formula; space group; functional; remark; electron thermal conductivity ke at 300 K (WF law) [W/mK]; ratio of bulk to shear moduli (K/G); longitudinal sound velocity [km s⁻¹]; transverse wave speed cT [km s⁻¹]; average elastic wave velocity vm [km s⁻¹]; Debye temperature TD [K]; minimum lattice thermal conductivity [W/mK]; measured
SrAgAu2Al2; P-3m1, No. 164; r2SCAN; metallic, and in good metals electrons carry most of the heat; 72; 1.99; 3.86; 2.11; 2.36; 254; 0.59; -
LaIn3; Pm-3m, No. 221; r2SCAN; metallic, and in good metals electrons carry most of the heat; 40; 1.87; 3.57; 1.99; 2.22; 220; 0.47; Debye temperature = 194 K (calorimetric, specific heat at 1.5-4.2 K)